{"formula": "CaH₆Ni₂Sr", "sg": "Fm-3m", "xc": "r2SCAN, from the Fermi surface", "average plasma frequency [eV]": 5.15}
{"formula": "fcc Y", "sg": "Fm-3m", "xc": "r2SCAN, from the Fermi surface", "average plasma frequency [eV]": 4.14}
{"formula": "C₆HfTa₅", "sg": "C2/m", "xc": "r2SCAN, from the Fermi surface", "average plasma frequency [eV]": 6.74}
{"formula": "IrTe2", "sg": "P-3m1", "xc": "r2SCAN, from the Fermi surface", "average plasma frequency [eV]": 5.06, "measured": "plasma energy = 4.84 eV (single crystal, in the basal plane, 300 K, reflectance)"}
{"formula": "Au5Si3", "sg": "C2/m", "xc": "r2SCAN, from the Fermi surface", "average plasma frequency [eV]": 3.52}
{"formula": "AuBe2", "sg": "Fd-3m", "xc": "r2SCAN, from the Fermi surface", "average plasma frequency [eV]": 6.24}